r2SCAN meta-GGA gives the cerium silver germanide CeAgGe in No. 186 an E_above_hull of 0.0 meV/atom, a cohesive energy (E_coh) of 4.22 eV/atom and a ρ of 7.67 g/cm^3.
r²SCAN+U predicts that Rb2NiF6 in Fm-3m has a mean atomic volume of 16.5 Å³/atom. Measurements on it find a volume of 16.83 Å³/atom (diffraction).
r²SCAN+SOC predicts that positive charge carriers (holes) in wurtzite-stannite Ag2ZnGeS4 (remark: The undoped crystal's own electrons and holes change the coefficient by 10 μV/K or more up to 10¹⁸ per cm³ at 900 K, and the second set's often at heavier doping and lower temperature too. Those values hang on the gap, and on giving electrons and holes the same relaxation time. r2SCAN usually makes a gap too narrow. HSE06 gives these bands a gap of 1.89 eV) has a maximum S²σ/τ at room temperature of 8.9 ×10¹⁰ W/(m K² s), a maximum S²σ/τ at 600 K of 24 ×10¹⁰ W/(m K² s) and a maximum S²σ/τ at 900 K of 34 ×10¹⁰ W/(m K² s).
r2SCAN meta-GGA gives the complex formed by a Si dopant on a Ge site and the O vacancy in rutile GeO2 in No. 136 a lowest total energy found for defects 3.35 Å apart minus that of the nearest pair in the +2 charge state of 0.22 eV, a lowest total energy found for defects 3.45 Å apart minus that of the nearest pair in the +2 charge state of 0.33 eV, a lowest total energy found for defects 3.93 Å apart minus that of the nearest pair in the +2 charge state of 0.20 eV, a lowest total energy found for defects 4.33 Å apart minus that of the nearest pair in the +2 charge state of 0.23 eV and a lowest total energy found for defects 4.41 Å apart minus that of the nearest pair in the +2 charge state of 0.27 eV.
r²SCAN+rVV10 gives intermetallic NaCdBi in No. 186 a 4d-projected electron count per Cd site in the occupied bands of 10, an occupied Cd 4d band center relative to the Fermi level of -9.37 eV, a 6s-projected electron count per Bi site in the occupied bands of 1.9, an occupied Bi 6s band center relative to the Fermi level of -11.11 eV, a 6p-projected electron count per Bi site in the occupied bands of 4.5 and an occupied Bi 6p band center relative to the Fermi level of -2.40 eV.
HSE06 hybrid DFT gives the calcium gallium oxide CaGa4O7 in No. 15 a theoretical direct gap Eg^dir of 4.45 eV, a theoretical band gap with SOC of 4.45 eV, a ρ of 4.38 g/cm^3 and an energy relative to competing phases of -21 meV/atom.
HSE06 hybrid DFT gives the silver copper aluminum selenide AgCuAl2Se4 in No. 82 a lowest optical phonon frequency at Γ (imaginary shown as negative) of 45.10 cm-1.
r2SCAN meta-GGA gives Mg2IrAl3 in R-3m an a-axis lattice constant of 5.250 Å and a c of 12.51 Å.
r²SCAN+rVV10 gives InGe2SbTe5 in No. 156 a 5s-projected electron count per In site in the occupied bands of 1.2, an occupied In 5s band center relative to the Fermi level of -6.01 eV, a 5p-projected electron count per In site in the occupied bands of 1.8, a 4s-projected electron count per Ge site in the occupied bands of 1.8, an occupied Ge 4s band center relative to the Fermi level of -7.64 eV and a 4p-projected electron count per Ge site in the occupied bands of 2.3.
DFT (PBE) gives Cs2MgSn3Se8 in P212121 a mean atomic volume of 37.5 Å³/atom. In the lab, Cs2MgSn3Se8 (P212121) shows a volume of 33.29 Å³/atom (293 K, diffraction).
Stillinger-Weber (force field) predicts that the cadmium zinc selenide Cd2Zn3Se5 in No. 119 has a mean atomic volume of 24.6 Å³/atom.
r2SCAN meta-GGA predicts that Ti2AgGa3 in Imm2 has an average partial charge on titanium by Bader partitioning of 1.16 e, an average partial charge on silver by Bader partitioning of -0.88 e and an average partial charge on gallium by Bader partitioning of -0.48 e.
r2SCAN meta-GGA predicts that BaHfV2O8 in P-3m1 has a mean atomic volume of 16.6 Å³/atom.
HSE06 hybrid DFT predicts that Ni6V2O9 in P-31c has a theoretical electronic band gap of 2.88 eV.
r2SCAN meta-GGA gives Tl2CuAsO4 in P21 (remark: signs depend on the cell's orientation) a piezoelectric constant e14 of -0.02 C m⁻², a piezoelectric constant e16 of -0.09 C m⁻², a piezoelectric constant e21 of 0.25 C m⁻², a piezoelectric constant e22 of 0.19 C m⁻², a piezoelectric constant e23 of 0.23 C m⁻² and a piezoelectric constant e25 of -0.31 C m⁻².
DD-RSH-CAM predicts that the O vacancy in barium zirconium oxide Ba4Zr3O10 in No. 139 (site 4e at 0 0 0.07) (remark: further charges may be stable) has a (2+/1+) CTL above the VBM of 4.22 eV, a (2+/1+) CTL below the CBM of 1.68 eV, a (1+/0) CTL above the VBM of 5.01 eV and a (1+/0) CTL below the CBM of 0.89 eV.
DFT-LDA gives lonsdaleite Ge (-1% uniaxial strain along [1-100]) a lowest optical phonon frequency at Γ (imaginary shown as negative) of 47.27 cm-1.
optPBE-vdW predicts that SrLa2Te2F4 in No. 139 has a lowest optical phonon frequency at Γ (imaginary shown as negative) of 60.41 cm-1.
r2SCAN meta-GGA gives intermetallic NiAuSn in No. 216 a Drude plasma frequency of 7.66 eV, a root-mean-square Fermi velocity of 9.03 ×10⁵ m/s and a ρ·λ of 7.61 ×10⁻¹⁶ Ω m².
r2SCAN meta-GGA predicts that CsLi2(OH)3 in P21/m has an elastic stiffness constant C11 of 34.9 GPa, an elastic stiffness constant C12 of 20.3 GPa, an elastic stiffness constant C13 of 17.2 GPa, an elastic stiffness constant C22 of 78.8 GPa, an elastic stiffness constant C23 of 15.4 GPa and an elastic stiffness constant C33 of 45.6 GPa.
r²SCAN+U predicts that the calcium scandium plutonium oxide CaScPuO6 in No. 163 has a 2p-projected electron count per O site in the occupied bands of 4.7 and an occupied O 2p band centre relative to the VBM of -2.06 eV.
r2SCAN meta-GGA predicts that Zr2TiInO in P4/mmm has an electric field gradient Vzz at O of -2.89 ×10²¹ V/m², a (Vxx − Vyy)/Vzz at the O site of 0.00, an unsigned quadrupole coupling constant (QCC) of O of 1.79 MHz and a highest ν_NQR(O) of 0.538 MHz.
r2SCAN meta-GGA gives CsCl-type TiBe a heat of formation of -0.16 eV/atom.
r²SCAN+rVV10 shifted to the HSE06 gap predicts that C11H8BrN3O in No. 2 has a RI (long-wavelength limit) of 1.87, a clamped-ion dielectric permittivity ε(∞) of 3.49, a real part of the complex refractive index at 589 nm of 1.94, a static electronic birefringence of 0.522, a refractive-index anisotropy at 589 nm of 0.610 and an Abbe coefficient of 15.